Simulation summary

* calcium sulfide (Ca4S3) (R-3m): r²SCAN+rVV10 volume 25.7 Å³ per atom
* intermetallic Ti2WRu (P4/mmm): r2SCAN meta-GGA volume 15.1 Å³ per atom
* C10H14MnO12 (C2/c): r²SCAN+U+rVV10 volume 9.0 Å³ per atom
* Mg4ZnO5 (I4/mmm), at 9 GPa: PET-OMat-S (machine-learned potential) volume 9.3 Å³ per atom
* intermetallic Pt15AlSn4 (P4/mmm): r2SCAN meta-GGA volume 16.0 Å³ per atom
* palladium vanadium sulfide (PdVS2) (P-6m2): r2SCAN meta-GGA volume 15.9 Å³ per atom
* ordered Mg0.25Cd0.75Se (P-43m): r²SCAN+rVV10 volume 27.8 Å³ per atom
* C14H12F12I2N2 (P-1), P = 4 GPa: rVV10 volume 9.8 Å³ per atom [measured: C14H12F12I2N2 (P-1) at ambient pressure: volume = 12.08 Å³/atom (90 K, diffraction)]